Simulation summary

* N (nitrogen) (C2/c), at 2 GPa: r2SCAN+D3(BJ) calculated band gap 7.2 eV [lab value: N2 (Pa-3): optical gap = 8.5 eV (film, 6 K, VUV absorption)]
* NbTeI3 (P2/c): hybrid DFT (HSE06) calculated band gap 1.2 eV
* Li2Ni5MnO8 (Immm): r2SCAN+U calculated band gap 1.0 eV
* YScIn2N4 (P4/mmm), +3.6% biaxial strain in the (001) plane, other dimensions held: DFT (PBEsol) calculated band gap 0.0 eV